Experimental results

composition, source, volume of the conventional unit cell [Å³]
"LuP3O9 (Cc, Z = 12, 293 K, diffraction)", experimental, 2213
"C5H7O2N5S (P21/c, 80 atoms per cell, 173 K, diffraction)", experimental, 859.1
"CaC2S2N2 (C2/c, 28 atoms per cell, diffraction)", experimental, 486.3
"CsMnCl3 (CsMnCl3 III (cubic perovskite), Pm-3m, 5 atoms per cell, high-pressure form)", experimental, 133.5
"Nb2Te4O13 (P-1, 76 atoms per cell, diffraction)", experimental, 1098
"Rb2HfF6 (hexagonal, P-3m1, Z = 1, powder, X-ray diffraction card)", experimental, 157.4
"GdAgGe (hexagonal ZrNiAl-type, P-62m, Z = 3, single crystal, 300 K, powder XRD)", experimental, 188.8
"BH3NF3 (Pbca, 64 atoms per cell, diffraction)", experimental, 620.6
"NiSe2 (Pnnm, Z = 2, X-ray powder diffraction)", experimental, 107
"ThB4 (P4/mbm, Z = 4)", experimental, 216.9
"Co (γ, fcc, Fm-3m, 4 atoms per cell, high-temperature phase)", experimental, 44.36
"LiFeP2H2O6 (I-42d, Z = 8, 293 K, diffraction)", experimental, 1119
"Rb2TeCl6 (K2PtCl6 type (J1_1), Fm-3m, 36 atoms per cell)", experimental, 1077
"Ag2Mo2O7 (P-1, Z = 2, diffraction)", experimental, 293.8
"Al3Te3I (Pnma, Z = 4, diffraction)", experimental, 914.8
"TiS (NiAs type, P63/mmc, Z = 2, X-ray diffraction)", experimental, 60.74
"USi2 (I41/amd, Z = 4, diffraction)", experimental, 217.7
"BaYbCo4O7 (P31c, Z = 2, diffraction)", experimental, 347.7
"C20H12FeN8Pd (P-1, 42 atoms per cell, 200 K, diffraction)", experimental, 468.5
"RbScO2 (α, α-NaFeO2 type, R-3m, hexagonal axes, Z = 3, powder)", experimental, 175.6
"K2IrBr6 (Fm-3m, 36 atoms per cell, single crystal, 200 K, single-crystal X-ray diffraction)", experimental, 1081
"BaPt5 (CaCu5 type, P6/mmm, 6 atoms per cell, X-ray powder diffraction)", experimental, 113.8
"CoVSb (half-Heusler, F-43m, 12 atoms per cell)", experimental, 195.1
"BaAlSi4N5O3 (Cmc21, 56 atoms per cell, 298 K, diffraction)", experimental, 737.7
"ZrC (Fm-3m, Z = 4, polycrystal, 11.7 wt% C including 0.18 free carbon)", experimental, 103.8
"TiFe (B2 (CsCl type), Pm-3m, Z = 1, composition approximately 50 at.% Fe)", experimental, 26.41
"Li3VO4 (Pmn21, Z = 2, diffraction)", experimental, 170.4
"Y3Ni13B2 (P6/mmm, Z = 1, 1.8 K, neutron powder diffraction)", experimental, 231.6
"SrAl2H2 (P-3m1, Z = 1, diffraction)", experimental, 83.73
"K2UF6 (β1, P-62m, Z = 1, single crystal, X-ray diffraction)", experimental, 139.4
"YHSO5 (P21/c, Z = 8, 293 K, diffraction)", experimental, 707.7
"DyPd2Pb (Fm-3m, Z = 4, powder X-ray diffraction)", experimental, 308.9